DFT results

tetragonal Ta3GeC [I4/mcm] was studied in PBE, where its E_form equals -0.24 eV/atom. Within r2SCAN, wurtzite zinc(II) sulfide is found to have a volume per atom of 19.6 Å^3/atom. As measured, it has a volume of 19.81 Å³/atom (diffraction). rhombohedral Eu2C6HS [R3m] was studied in r2SCAN, where its E_form equals -0.61 eV/atom. Within r²SCAN+rVV10, averaged at 300 K, Ge2P2Se6 [R-3] is found to have an average hole effective mass of 0.77 m0. tetragonal EuMg3SiN4 [I41/a] was studied in r2SCAN, where its B_0 equals 130 GPa. monoclinic lithium metavanadate [C2/m] was studied in HSE06, where its calculated band gap equals 4.05 eV. In experiments on LiVO3 (C2/c), the band gap is 3.1 eV (powder, 295 K, diffuse reflectance). Within r2SCAN, Th6PdGe2 [I4/mcm] is found to have a magnetic moment per atom of 0.00 μB per atom. Within r²SCAN+rVV10, chalcopyrite TlAgTe2 is found to have a volumetric mass density of 6.82 g/cm3, an energy relative to competing phases of 66 meV per atom and a cohesive energy (E_coh) of 2.75 eV/atom. Within r2SCAN, CrB-type YbSi [Cmcm] is found to have an E_form of -0.73 eV/atom. In the lab, YbSi (Cmcm) shows a formation enthalpy of -102.2 kJ/mol (298 K, Knudsen effusion mass spectrometry and weight loss). MnNbO4 [I41md] (transition: Curie) was studied in r²SCAN fit to orders, where its Curie-Weiss temperature from energy mapping equals 157 K, its magnon bandwidth from energy mapping equals 44 meV and its D_sw (energy-mapping method) equals 20 meV Å². In the lab, MnNbO4 (rutile, P42/mnm) shows a Curie-Weiss temperature of -60 K (fit 78 to 295 K, magnetic susceptibility). hexagonal NbCo3B4 [P63/m] was studied in PBE, where its highest magnetic moment on any atom equals 0.18 Bohr magnetons, its saturation magnetisation μ_0M_s equals 0.11 T, its unsigned degree of spin polarisation at E_F equals 10 % and its E(lowest non-FM order) − E(FM) equals 0.4 meV per magnetic atom. perovskite caesium cadmium fluoride was studied in r2SCAN (remark: doubtful), where its m_h* (harmonic average over directions) equals 1.079 m0.